Simulation summary

r2SCAN+rVV10 gives KIO3 (space group Cc, monoclinic) a net moment of 0.0 μB per atom.
PBE+D3(BJ) predicts that a two-dimensional (2D) nanosheet of Sb2SeTe2 (space group R3m, rhombohedral) (1 layer) has a cleavage energy of 0.5 J/m².
DFT (PBEsol) predicts that ZnO (zinc oxide) (at 2.5 GPa) has a lowest optical phonon at the zone centre (negative if imaginary) of 91.74 cm⁻¹, a mean lattice thermal conductivity at 300 K of 46.08 W/(m K), a lattice thermal conductivity across the c axis at 300 K of 43.12 W/(m K), a lattice thermal conductivity along the c axis at 300 K of 51.99 W/(m K) and a mean lattice thermal conductivity at 300 K with a single isotope of each element of 51.70 W/(m K). In the lab, ZnO (P63mc) at ambient pressure shows a thermal conductivity of 55 W/(m K) (along c, 295 K, time-domain thermoreflectance). In the lab, ZnO (wurtzite, P63mc) at ambient pressure shows a thermal conductivity of 0.54 W/(cm K) (300 K) and a thermal conductivity of 60 W/(m K) (in the basal plane).
HSE03 predicts that AlBAs2 (space group P3m1, trigonal) has a calculated band gap of 0.7 eV.
DFT (PBEsol) gives NiSi3P4 (space group I-42m, tetragonal) (-1.5% biaxial strain in the (001) plane) a lowest optical phonon at the zone centre (negative if imaginary) of 127.9 cm⁻¹, a mean lattice thermal conductivity at 300 K of 35.19 W/(m K), a lattice thermal conductivity across the c axis at 300 K of 35.71 W/(m K), a lattice thermal conductivity along the c axis at 300 K of 34.16 W/(m K) and a mean lattice thermal conductivity at 300 K with a single isotope of each element of 36.31 W/(m K). Experimentally, unstrained NiSi3P4 (I-42m) has a thermal conductivity of 10 W/(m K) (polycrystal, 300 K, PPMS thermal transport option).
r2SCAN meta-GGA gives Sr3Sc2O5I2 (space group Cmcm, orthorhombic) an energy of formation of -3.1 eV per atom.
an independent-particle absorption spectrum (r2SCAN, shifted to HSE06's gap) gives Zr2SnO5 (zirconium tin oxide) (space group P21/c, monoclinic) a birefringence at 589 nm of 0.088, a refractive index at 589 nm of 2.27 and a calculated height of the onset of absorption above the band gap of 0.20 eV.
GW (G0W0@HSE06) predicts that Ba2BeH6 (space group P3m1) (start: HSE06) has a calculated band gap of 4.7 eV.
r2SCAN+rVV10 gives LaYRu6B4 (lanthanum yttrium ruthenium boride) (space group P6/mmm, hexagonal) a density of states within about 0.4 eV of the Fermi level of 0.678 states/eV per atom.
r2SCAN meta-GGA predicts that TaS (space group P63/mmc) has a net moment of 0.0 μB per atom.
SCAN gives RuSi (ruthenium silicide) (space group P63/mmc, hexagonal) (started as NiAs type) an energy of formation of -0.4 eV per atom. Measurements on RuSi (phase not stated) find a formation enthalpy of -67 kJ/mol, or -0.347 eV/atom (298 K).
DFT (PBEsol) gives rock-salt HfC (space group Fm-3m, cubic) a density of 12.94 g/cm³, a mean distance to the nearest neighbour of 2.303 Å, a lattice constant a of 4.607 Å and a mean distance from the Hf site to its 6 nearest neighbours of 2.303 Å. When it is measured, the density is 12.3 g/cm³ (fcc) and a = 4.636 Å (powder, X-ray diffraction).
r2SCAN meta-GGA predicts that NaPb2SbS4 (space group Fmm2, orthorhombic) has an electron mass in the lightest direction of 0.23 mₑ, an electron mass in the heaviest direction of 2.54 mₑ, a density-of-states mass of the electrons of 0.56 mₑ, an electrons' distance to the next band at their edge of 0.38 eV, an electrons' least distance to the next band, among the states near their edge of 0.25 eV and a hole mass in the lightest direction of 0.18 mₑ.
PBE+D3 predicts that ZrNbI4 (zirconium niobium iodide) (space group Cm, monoclinic) has a net moment of 0.0 μB per atom.
DFT (PBE) gives B2H6 (space group P21/c) (no spin) a density of 0.43 g/cm³ and a cohesive energy of 3.30 eV/atom. In the lab, B2H6 (phase not stated) shows a density of 0.577 g/cm³ (90 K).
DFT (PBEsol) gives NiAgCu2 intermetallic (space group I4/mmm, tetragonal) (remark: doubtful) a density of states within about 0.2 eV of the Fermi level of 0.446 states/eV per atom.